Compound; Symmetry; System; Theory; Remark; Result; experiment
TlAgSe; P-6m2; -; r2SCAN+rVV10; -; "energy above the ground-state hull 29 meV per atom; E_coh per atom 3.02 eV per atom; D(EF) 0.016 per eV per atom; unrenormalised electronic heat capacity coefficient 0.12 mJ/(mol K²); crystallographic density Dx 8.40 g/cm³; SOC-corrected formation energy -0.231 eV per atom"; "TlAgSe (TiNiSi type, Pnma): density 8.93 g/cm³ (X-ray diffraction); TlAgSe (Pnma): formation enthalpy -74.3 kJ/mol (298 K, EMF)"
Ba2CuPt3Zn4; P-4m2, #115; -; r²SCAN; -; "energy above the ground-state hull 49 meV per atom; E_coh per atom 3.66 eV per atom; D(EF) 0.36 per eV per atom; unrenormalised electronic heat capacity coefficient 8.4 mJ/(mol K²); crystallographic density Dx 9.54 g/cm³; SOC-corrected formation energy -0.542 eV per atom"; -
Cr2O6VZr; R3, #146; -; r2SCAN, quasi-harmonic to first order, at constant pressure, with the electrons' part, if any; -; Cp(300 K) from r2SCAN 189 J/(mol K); -
Fe3Mg2Sn; R-3m, #166; -; r²SCAN; -; "energy above the ground-state hull 230 meV per atom; E_coh per atom 3.35 eV per atom; D(EF) 0.71 per eV per atom; unrenormalised electronic heat capacity coefficient 9.96 mJ/(mol K²); crystallographic density Dx 5.62 g/cm³; SOC-corrected formation energy 0.099 eV per atom"; -
amorphous Si0.5Ta0.5O2.25; -; -; r2SCAN+rVV10; a learned potential made the glass; "vibrational entropy (300 K) 2.09 k_B per atom; phonon zero-point energy 87.3 meV per atom"; -
N3TiZr2; P-62c, #190; -; PBEsol+DMFT; -; electronic specific heat coefficient 9.516 mJ/(mol K²); -
ordered Mg0.5Hg0.5SiP2; I-4, #82; -; r²SCAN; -; "CV,m at 50 K 18.8 J/(mol K); CV,m at 100 K 40.4 J/(mol K); CV,m at 200 K 70.4 J/(mol K); CV,m at 298 K 84.0 J/(mol K); CV,m at 600 K 95.2 J/(mol K); CV,m at 1000 K 98.0 J/(mol K)"; -
Co7Rh; Fm-3m, #225; +1.5% (001) biaxial strain; PBEsol+DMFT; -; electronic specific heat coefficient 104.56 mJ/(mol K²); -
HfNi4Ru; F-43m, #216; -; PBEsol+DMFT; -; electronic specific heat coefficient 33.594 mJ/(mol K²); -
V3WMo; C2/m; -; r²SCAN; -; "energy above the ground-state hull 10 meV per atom; E_coh per atom 5.61 eV per atom; D(EF) 1.01 per eV per atom; unrenormalised electronic heat capacity coefficient 11.95 mJ/(mol K²); crystallographic density Dx 10.14 g/cm³; SOC-corrected formation energy -0.082 eV per atom"; -
La8Al; I4/mmm; -; r²SCAN; -; "energy above the ground-state hull 66 meV per atom; E_coh per atom 3.94 eV per atom; D(EF) 1.27 per eV per atom; unrenormalised electronic heat capacity coefficient 26.91 mJ/(mol K²); crystallographic density Dx 6.16 g/cm³"; -
CaMg9Pd3; C2/m, #12; -; r²SCAN; -; "energy above the ground-state hull 38 meV per atom; E_coh per atom 2.66 eV per atom; D(EF) 0.40 per eV per atom; unrenormalised electronic heat capacity coefficient 12.2 mJ/(mol K²); crystallographic density Dx 3.64 g/cm³"; -